Calculated properties

CaMnPH in P4/nmm by r2SCAN -> hole effective mass in the ab plane 1.1 mₑ, effective mass of holes in the c direction 1.1 mₑ
NaGaO₂ in R3̄m by r2SCAN -> frequency of the lowest Γ-point optical mode (negative values denote imaginary frequencies) 177.7 cm-1, average ε_∞ 3.299, direction-averaged n(0) 1.816, linear birefringence (e-ray index minus o-ray index) -0.175
α-Cs3Sb2Cl9 in P-3m1, on the lattice of Cs3As2Cl9 by DD-r²SCANH -> calculated direct gap E_g,dir 3.823 eV; vs experiment: unstrained Cs3Sb2Cl9 (orthorhombic beta phase, Pnma): optical gap = 2.86 eV (UV-vis absorption)
Ir(111)/LaAlO₃(112̄0) by r²SCAN+rVV10 with HSE06 band edges -> Schottky barrier to the conduction band 2.09 eV